[Boltzmann equation in r2SCAN+rVV10] As2P4Si4W [P-6m2]: share of the lattice thermal conductivity that is tunnelling between modes at 300 K by the Boltzmann equation in r2SCAN = 0.14 %, ratio of the lattice thermal conductivity in r2SCAN with dispersion forces at 300 K in the best direction to that in the worst = 45.0, lattice thermal conductivity in its worst direction at 300 K by the Boltzmann equation in r2SCAN = 2.02 W/(m K), mean width of the phonons, as a share of their frequency, in r2SCAN with dispersion forces at 300 K = 0.3 %, mean lattice thermal conductivity at 300 K by the Boltzmann equation in r2SCAN = 61.21 W/(m K)
[Boltzmann equation in r2SCAN] AsMgPSi [I2_12_12_1]: share of the lattice thermal conductivity that is tunnelling between modes at 300 K by the Boltzmann equation in r2SCAN = 0.62 %, ratio of the best direction's lattice thermal conductivity to the worst's at 300 K by the Boltzmann equation in r2SCAN = 1.16, lattice thermal conductivity in its worst direction at 300 K by the Boltzmann equation in r2SCAN = 16.39 W/(m K), mean width of the phonons, as a share of their frequency, at 300 K by the Boltzmann equation in r2SCAN = 0.59 %, mean lattice thermal conductivity at 300 K by the Boltzmann equation in r2SCAN = 17.63 W/(m K)
[Boltzmann equation in r2SCAN] ferroelectric LiNbO3 [R3c]: share of the lattice thermal conductivity that is tunnelling between modes at 300 K by the Boltzmann equation in r2SCAN = 10.00 %, ratio of the best direction's lattice thermal conductivity to the worst's at 300 K by the Boltzmann equation in r2SCAN = 1.36, lattice thermal conductivity in r2SCAN at 300 K in the worst direction = 4.08 W/(m K), mean width of the phonons, as a share of their frequency, at 300 K by the Boltzmann equation in r2SCAN = 3.00 %, mean lattice thermal conductivity at 300 K by the Boltzmann equation in r2SCAN = 4.56 W/(m K); vs measured: thermal conductivity 4.6 W/(m K)
[Boltzmann equation in r2SCAN+rVV10] AuCdCuSiTe4 [Pc]: share of the lattice thermal conductivity that is tunnelling between modes at 300 K by the Boltzmann equation in r2SCAN = 25.34 %, ratio of the best direction's lattice thermal conductivity to the worst's at 300 K by the Boltzmann equation in r2SCAN = 1.33, lattice thermal conductivity in its worst direction at 300 K by the Boltzmann equation in r2SCAN = 0.42 W/(m K), mean width of the phonons, as a share of their frequency, at 300 K by the Boltzmann equation in r2SCAN = 6.24 %, mean lattice thermal conductivity at 300 K by the Boltzmann equation in r2SCAN = 0.47 W/(m K)
[Boltzmann equation in r2SCAN+rVV10] rhombohedral AlBiO3 [R3c]: share of the lattice thermal conductivity that is tunnelling between modes at 300 K by the Boltzmann equation in r2SCAN = 11.97 %, ratio of the best direction's lattice thermal conductivity to the worst's at 300 K by the Boltzmann equation in r2SCAN = 1.09, lattice thermal conductivity in its worst direction at 300 K by the Boltzmann equation in r2SCAN = 4.99 W/(m K), mean width of the phonons, as a share of their frequency, at 300 K by the Boltzmann equation in r2SCAN = 3.55 %, mean lattice thermal conductivity in r2SCAN with dispersion forces at 300 K = 5.1 W/(m K)
[Boltzmann equation in r2SCAN] Ca3CdS4 [P-43m]: share of the lattice thermal conductivity that is tunnelling between modes at 300 K by the Boltzmann equation in r2SCAN = 4.52 %, ratio of the best direction's lattice thermal conductivity to the worst's at 300 K by the Boltzmann equation in r2SCAN = 1.00, lattice thermal conductivity in its worst direction at 300 K by the Boltzmann equation in r2SCAN = 5.50 W/(m K), mean width of the phonons, as a share of their frequency, at 300 K by the Boltzmann equation in r2SCAN = 1.61 %, mean lattice thermal conductivity in r2SCAN at 300 K = 5.5 W/(m K)
[Boltzmann equation in r2SCAN] Al3GaO6 [P-1]: share of the lattice thermal conductivity that is tunnelling between modes at 300 K by the Boltzmann equation in r2SCAN = 2.68 %, ratio of the best direction's lattice thermal conductivity to the worst's at 300 K by the Boltzmann equation in r2SCAN = 1.34, lattice thermal conductivity in its worst direction at 300 K by the Boltzmann equation in r2SCAN = 18.83 W/(m K), mean width of the phonons, as a share of their frequency, at 300 K by the Boltzmann equation in r2SCAN = 0.82 %, mean lattice thermal conductivity in r2SCAN at 300 K = 22.12 W/(m K)
[Boltzmann equation in r2SCAN+rVV10] CdCsLuTe3 [Cmcm]: share of the lattice thermal conductivity that is tunnelling between modes at 300 K by the Boltzmann equation in r2SCAN = 6.35 %, ratio of the best direction's lattice thermal conductivity to the worst's at 300 K by the Boltzmann equation in r2SCAN = 3.55, lattice thermal conductivity in its worst direction at 300 K by the Boltzmann equation in r2SCAN = 0.47 W/(m K), mean width of the phonons, as a share of their frequency, at 300 K by the Boltzmann equation in r2SCAN = 2.02 %, mean lattice thermal conductivity at 300 K by the Boltzmann equation in r2SCAN = 1.11 W/(m K), mean lattice thermal conductivity in r2SCAN with dispersion forces at 300 K in grains of 20 nm = 0.628 W/(m K)
[Boltzmann equation in r2SCAN] CdMgP4Si2 [I-4]: share of the lattice thermal conductivity that is tunnelling between modes at 300 K by the Boltzmann equation in r2SCAN = 0.76 %, ratio of the best direction's lattice thermal conductivity to the worst's at 300 K by the Boltzmann equation in r2SCAN = 1.10, lattice thermal conductivity in its worst direction at 300 K by the Boltzmann equation in r2SCAN = 12.63 W/(m K), mean width of the phonons, as a share of their frequency, at 300 K by the Boltzmann equation in r2SCAN = 0.74 %, mean lattice thermal conductivity at 300 K by the Boltzmann equation in r2SCAN = 13.51 W/(m K)
[Boltzmann equation in r2SCAN+rVV10] As2Ba2Ge [P2_1/c]: share of the lattice thermal conductivity that is tunnelling between modes at 300 K by the Boltzmann equation in r2SCAN = 7.46 %, ratio of the best direction's lattice thermal conductivity to the worst's at 300 K by the Boltzmann equation in r2SCAN = 1.13, lattice thermal conductivity in its worst direction at 300 K by the Boltzmann equation in r2SCAN = 1.65 W/(m K), mean width of the phonons, as a share of their frequency, at 300 K by the Boltzmann equation in r2SCAN = 1.31 %, mean lattice thermal conductivity at 300 K by the Boltzmann equation in r2SCAN = 1.77 W/(m K), mean lattice thermal conductivity in r2SCAN with dispersion forces at 300 K in grains of 20 nm = 0.823 W/(m K)
[Boltzmann equation in r2SCAN+rVV10] BeTe [F-43m]: share of the lattice thermal conductivity that is tunnelling between modes at 300 K by the Boltzmann equation in r2SCAN = 0.26 %, ratio of the best direction's lattice thermal conductivity to the worst's at 300 K by the Boltzmann equation in r2SCAN = 1.00, lattice thermal conductivity in its worst direction at 300 K by the Boltzmann equation in r2SCAN = 83.41 W/(m K), mean width of the phonons, as a share of their frequency, at 300 K by the Boltzmann equation in r2SCAN = 0.20 %, mean lattice thermal conductivity in r2SCAN with dispersion forces at 300 K = 83.41 W/(m K)
[Boltzmann equation in r2SCAN] AlGeO3 [P-31m]: share of the lattice thermal conductivity that is tunnelling between modes at 300 K by the Boltzmann equation in r2SCAN = 1.00 %, ratio of the best direction's lattice thermal conductivity to the worst's at 300 K by the Boltzmann equation in r2SCAN = 1.53, lattice thermal conductivity in its worst direction at 300 K by the Boltzmann equation in r2SCAN = 33.10 W/(m K), mean width of the phonons, as a share of their frequency, at 300 K by the Boltzmann equation in r2SCAN = 0.60 %, mean lattice thermal conductivity in r2SCAN at 300 K = 44.81 W/(m K)
[Boltzmann equation in r2SCAN] CdMg2Se4Zn [I-42m]: share of the lattice thermal conductivity that is tunnelling between modes at 300 K by the Boltzmann equation in r2SCAN = 1.20 %, ratio of the best direction's lattice thermal conductivity to the worst's at 300 K by the Boltzmann equation in r2SCAN = 1.23, lattice thermal conductivity in its worst direction at 300 K by the Boltzmann equation in r2SCAN = 6.60 W/(m K), mean width of the phonons, as a share of their frequency, at 300 K by the Boltzmann equation in r2SCAN = 0.87 %, mean lattice thermal conductivity in r2SCAN at 300 K = 7.6 W/(m K)
[Boltzmann equation in r2SCAN] Ga2O4Zn [R-3]: share of the lattice thermal conductivity that is tunnelling between modes at 300 K by the Boltzmann equation in r2SCAN = 10.26 %, ratio of the best direction's lattice thermal conductivity to the worst's at 300 K by the Boltzmann equation in r2SCAN = 2.09, lattice thermal conductivity in r2SCAN at 300 K in the worst direction = 5.60 W/(m K), mean width of the phonons, as a share of their frequency, at 300 K by the Boltzmann equation in r2SCAN = 1.18 %, mean lattice thermal conductivity at 300 K by the Boltzmann equation in r2SCAN = 7.68 W/(m K); vs measured: Ga2O4Zn (Fd-3m): thermal conductivity 19.46 W/(m K) (polycrystal, 295 K)
[Boltzmann equation in r2SCAN] MgTe4Zn3 [I-42m]: share of the lattice thermal conductivity that is tunnelling between modes at 300 K by the Boltzmann equation in r2SCAN = 0.83 %, ratio of the best direction's lattice thermal conductivity to the worst's at 300 K by the Boltzmann equation in r2SCAN = 1.06, lattice thermal conductivity in its worst direction at 300 K by the Boltzmann equation in r2SCAN = 12.01 W/(m K), mean width of the phonons, as a share of their frequency, at 300 K by the Boltzmann equation in r2SCAN = 0.98 %, mean lattice thermal conductivity in r2SCAN at 300 K = 12.5 W/(m K)
[Boltzmann equation in r2SCAN] CaCoN [P4_2/mmc]: share of the lattice thermal conductivity that is tunnelling between modes at 300 K by the Boltzmann equation in r2SCAN = 1.77 %, mean width of the phonons, as a share of their frequency, in r2SCAN at 300 K = 1.0 %
[Boltzmann equation in r2SCAN] LuGaO3 [P63cm]: share of the lattice thermal conductivity that is tunnelling between modes at 300 K by the Boltzmann equation in r2SCAN = 4.03 %, ratio of the best direction's lattice thermal conductivity to the worst's at 300 K by the Boltzmann equation in r2SCAN = 1.20, lattice thermal conductivity in r2SCAN at 300 K in the worst direction = 14.27 W/(m K), mean width of the phonons, as a share of their frequency, at 300 K by the Boltzmann equation in r2SCAN = 1.86 %, mean lattice thermal conductivity at 300 K by the Boltzmann equation in r2SCAN = 15.21 W/(m K)
[Boltzmann equation in r2SCAN] CeCuS2 [P2_1/c]: share of the lattice thermal conductivity that is tunnelling between modes at 300 K by the Boltzmann equation in r2SCAN = 22.95 %, mean width of the phonons, as a share of their frequency, in r2SCAN at 300 K = 6.7 %